Experiments find that LaH2 (Fm-3m, 12 atoms per cell, diffraction) has a cell volume V of 181.1 Å³.
Experiments find that RuGe (cubic, P213, Z = 4) has a cell volume V of 114.1 Å³.
Experiment gives C7H9Cl4Hg2NO (P-1, Z = 2, 150 K, diffraction) a cell volume V of 662 Å³.
Experiments find that BaFeSi4O10 (gillespite, P4/ncc, Z = 4, X-ray diffraction) has a cell volume V of 901.6 Å³.
Experiment gives FeAl2O4 (spinel, Fd-3m, Z = 8, X-ray diffraction) a cell volume V of 541.9 Å³.
Experiment gives DyVO4 (I41/amd, Z = 4, diffraction) a cell volume V of 320.1 Å³.
Experiment gives Si3MoPt2 (Pmc21, Z = 2, 293 K, diffraction) a cell volume V of 174.8 Å³.
Experiment gives LaMnO3 (trigonal R-3c, R-3c, hexagonal axes, 30 atoms per cell, polycrystal, XRD Rietveld) a cell volume V of 354.8 Å³.
Experiments find that Y2O2Bi (ThCr2Si2 type, I4/mmm, Z = 2, polycrystal, nominal O content x = 1.2, reductive, powder XRD Rietveld) has a cell volume V of 198.4 Å³.
Experiments find that LaGa2 (AlB2 type, P6/mmm, 3 atoms per cell) has a cell volume V of 71.05 Å³.
Experiment gives K2SiF6 (demartinite, P63mc, Z = 2) a cell volume V of 254.9 Å³.
Experiments find that RhPb (distorted kagome, ZrNiAl-like distortion of CoSn type, P-62m, 6 atoms per cell, 293 K, single crystal X-ray diffraction) has a cell volume V of 123.8 Å³.
Experiments find that RhF3 (D0_12, R-3c, hexagonal axes, 24 atoms per cell) has a cell volume V of 282.7 Å³.
Experiment gives Na3Sb (α, hexagonal, P63/mmc, 8 atoms per cell) a cell volume V of 236.4 Å³.
Experiment gives Fe2CuS3 (Pnma, Z = 4, diffraction) a cell volume V of 446.2 Å³.
Experiment gives CuCN (R3m, hexagonal axes, 9 atoms per cell, powder, 10 K, neutron diffraction) a cell volume V of 146.8 Å³.
Experiment gives Dy2Ti2O7 (cubic pyrochlore, Fd-3m, 88 atoms per cell, single crystal, 289 K, neutron Larmor diffraction) a cell volume V of 1040 Å³.
Experiments find that FeS2 (pyrite, Pa-3, Z = 4, natural mineral, XRD Rietveld) has a cell volume V of 158.4 Å³.
Experiments find that Sr2MnGaO5 (Ima2, 36 atoms per cell, diffraction) has a cell volume V of 482.1 Å³.
Experiment gives CsNaS (P4/nmm, Z = 2, diffraction) a cell volume V of 182.6 Å³.
Experiment gives TaAl3 (I4/mmm, Z = 2, 293 K, diffraction) a cell volume V of 126 Å³.
Experiment gives Cr2CuO4 (I41/amd, 28 atoms per cell, 295 K, diffraction) a cell volume V of 283.6 Å³.
Experiments find that LaSi2 (I41/amd, 12 atoms per cell) has a cell volume V of 256.5 Å³.
Experiments find that Mn3CoGe (P213, Z = 4, 295 K, Guinier X-ray powder diffraction) has a cell volume V of 261.6 Å³.